Computed values

Y2AuSi (space group Amm2)
functional: r2SCAN meta-GGA
Vzz at the Si nucleus: -1.81 ×10²¹ V/m²
EFG asymmetry (Si): 0.47

Ca3PtIn3Ge2 (space group P-62m)
functional: r2SCAN meta-GGA
C11: 119 GPa
C12: 31.5 GPa
C13: 46.5 GPa
C33: 112 GPa
C44: 54.9 GPa

Hf3ZrC2Se2 (space group No. 156)
functional: r2SCAN meta-GGA
E_form: -1.33 eV per atom

Sr2CdCl6 (space group No. 14)
functional: r2SCAN+rVV10
me*: 0.59 m₀

V6PdGa (space group No. 200)
functional: r2SCAN meta-GGA
shear modulus: 84.4 GPa
elastic modulus (E): 215 GPa
Poisson ratio: 0.27
mass per unit volume: 7.26 g/cm^3
bulk modulus of elasticity: 157 GPa
universal anisotropy index A^U: 0.28

Hf3Ni7P4 (space group No. 12)
functional: r2SCAN meta-GGA
Drude plasma frequency: 2.28 eV
√⟨v_F²⟩: 2.54 ×10⁵ m/s
ρ0λ product: 25.6 ×10⁻¹⁶ Ω m²
ħω_p,min: 1.85 eV
ωp,max: 2.58 eV
ρλ along the most favorable axis: 20.6 ×10⁻¹⁶ Ω m²

TaRuRhCu (space group No. 216)
functional: r2SCAN meta-GGA
unscreened Drude plasma energy: 4.62 eV
lowest plasmon frequency: 10.87 eV
total solar absorptance of an opaque surface: 42 %
VLT (10 nm film): 19 %
mean imaginary part of the interband dielectric function from 800 to 2500 nm: 36

SrPtSn2Ge (space group I4mm)
functional: HISS
C33: 133.7 GPa
C44: 38.83 GPa
VRH Poisson's ratio: 0.287
longitudinal sound velocity vl (polycrystalline): 3.978 km/s
speed of sound (shear waves, polycrystal): 2.172 km/s
elastic-constant Debye temperature TD: 250.8 K

NaUBr6 (space group No. 15)
functional: HSE06 hybrid DFT
calculated smallest direct band-gap energy Eg,dir: 2.98 eV

1L-PtSeS/1L-Mo0.5W0.5Te2
functional: r2SCAN+rVV10 with HSE06 band edges
remark: this method failed a lab check: barrier for holes
Ev(Mo0.5W0.5Te2) - Ev(PtSeS): 1.65 eV

TiOF (space group Pmmn)
functional: HSE06 hybrid DFT
max abs(m) in Ti atomic spheres: 0.71 Bohr magnetons

Pd2SnTe (space group No. 187), tin-119 Mössbauer spectra
functional: r2SCAN meta-GGA
isomer shift (IS) at the Sn site relative to CaSnO3 or SnO2: 2.08 mm/s
quadrupolar splitting for Sn: -1.01 mm/s
Vzz at the Sn nucleus: 12.1 ×10²¹ V/m²
EFG asymmetry (Sn): 0.00

Sr8Rh3NbO16 (space group No. 121)
functional: HSE06 hybrid DFT
max abs(m) in Rh atomic spheres: 0.56 Bohr magnetons
max abs(m) in O atomic spheres: 0.10 Bohr magnetons

Hf2Sb (space group No. 139), (001) surface plane
functional: r2SCAN meta-GGA
surface energy σ: 1.25 J m-2

TiPd15B8 (space group No. 8)
functional: r2SCAN meta-GGA
shear modulus: 45 GPa
elastic modulus (E): 125 GPa

EuIn2 (space group Imma)
functional: MACE-MPA-0 (machine-learned potential)
volume: 28.7 Å³ per atom
measured: EuIn2 (P63/mmc): volume = 28.11 Å³/atom (diffraction)

YPt2Ge (space group No. 62)
functional: r2SCAN meta-GGA
ε″ (interband, 0.5 eV): 33
ε″ (interband, 0.75 eV): 27
ε″ (interband, 1 eV): 22
ε″ (interband, 1.25 eV): 23
ε″ (interband, 1.5 eV): 21
ε″ (interband, 2 eV): 23

InHfF5 (space group No. 14)
functional: r2SCAN meta-GGA
bulk modulus of elasticity: 30.9 GPa

Bi2SSe2 (space group No. 160), 2D sheet, 3 layers
functional: r2SCAN+D3(BJ)
remark: doubtful
conduction band minimum below the vacuum level: 5.86 eV

ordered MoSe0.5S1.5 (space group No. 156), selenium vacancy
functional: DD-RSH-CAM
acceptor level (0/1−) above Ev: 0.99 eV
acceptor level (0/1−) below Ec: 0.21 eV

Ta3SeCl7 (space group No. 156)
functional: r2SCAN+rVV10
volume: 22.8 Å³ per atom

Hf2TaSi2 (space group No. 127)
functional: r2SCAN meta-GGA
length of lattice vector a: 6.798 angstrom
c-axis length: 3.693 angstrom
mass per unit volume: 11.56 g/cm^3
average nearest-neighbor distance ⟨dNN⟩: 2.568 angstrom

tetragonal Sr2MgMoO6, oxygen vacancy, site 8h at 0.22 0.29 0
functional: DD-RSH-CAM
remark: further charges may be stable
double donor level (2+/1+) above Ev: 3.52 eV
double donor level (2+/1+) below Ec: 1.11 eV

Ba2Cu3AuSb4 (space group No. 115)
functional: r2SCAN meta-GGA
Vzz at the Ba nucleus: 1.42 ×10²¹ V/m²
EFG asymmetry (Ba): 0.54
Ba NQCC (absolute value): 8.10 MHz
highest nuclear quadrupole resonance frequency of barium: 4.24 MHz